DFT results

HfPbSi2O8 (P3, no. 143) by DFT (PBEsol) → mean electron mass 1.23 electron masses
Na2PbUS4 (P2/m) by r2SCAN meta-GGA → field gradient Vzz (Pb) 2.08 ×10²¹ V/m², field gradient's asymmetry (Pb) 0.17
intermetallic YbNi3 (R-3m, no. 166) by r2SCAN meta-GGA → energy of formation -0.3 eV per atom [experiment: formation enthalpy -0.2695 eV/atom]
CsZr2(PO4)3 (R-3c, no. 167) by r2SCAN meta-GGA → electronic permittivity 2.98, ionic permittivity 6.46, refractive index 1.73, birefringence 0.044, reflectance below the gap 0.071, electronic polarisability 25.6 Å³ per formula unit